Simulation summary

Formula, Space group, Case, lab value, Functional, Remark, Formation energy from the elements [eV atom⁻¹]
YZr2O5Cl, P21/c, -, -, GGA-PBEsol, -, -3.4
ZnTe0.756S0.244, F-43m, random alloy, -, r2SCAN+rVV10, -, -0.6
K3SmGa3B12S12I, P6322, -, -, MS2, -, -0.9
Mg2VO3, P-3m1, -, -, RPA@r2SCAN, "doubtful: a missing or small moment may come from starting with too little spin, or none", -2.6
V5Cr, P4/mmm, -, -, HSE, -, 0.1
hexagonal PtPb, -, -, formation enthalpy -69.39 kJ/mol (high-temperature direct synthesis calorimetry), BLYP, -, -0.3
In4Ga4SeSTe6, Pm, -, -, r²SCAN, doubtful: it includes the strain energy of another functional's geometry, -0.3
TiMnCo, Imma, -, -, r²SCAN, -, -0.3
C15 TaCo2, -, -, -, MACE-MPA-0 (machine-learned potential), -, -0.2
Ag2ZnSiTe4, I-42m, -, -, r2SCAN+rVV10, -, -0.2
Mn2ZnN, Cmcm, -, -, r²SCAN, -, -0.4
Fe6Zn, R-3m, -, -, r²SCAN, -, 0.1
LaAg5Al7, Imm2, -, -, r²SCAN, -, -0.2
MgSc2MoO6, P1, -, -, r2SCAN+U, -, -3.1
BaSrAg2As2, P-3m1, -, -, r2SCAN+rVV10, -, -0.9
Li8N2Te, I41md, -, -, r²SCAN, -, -0.7
Zr2AuAl, I4/mmm, -, -, r²SCAN, -, -0.5
Y3O2, R-3m, -, -, LDA, -, -2.6
Rh2AgSn2, P4/mbm, -, -, r²SCAN, -, -0.3
Fr2AgInCl6, Fm-3m, -, -, r2SCAN+rVV10, -, -1.7
Ti4Mn3Pd, P4/mmm, -, -, SevenNet-l3i5 (machine-learned potential), -, -0.4
CsPbPS4, Pnma, -, -, r²SCAN, -, -0.8
CsRb2HTe, P4/mmm, -, -, r2SCAN+rVV10, -, -0.9
In4N2AsSb, Pmm2, -, -, r²SCAN, -, 0.1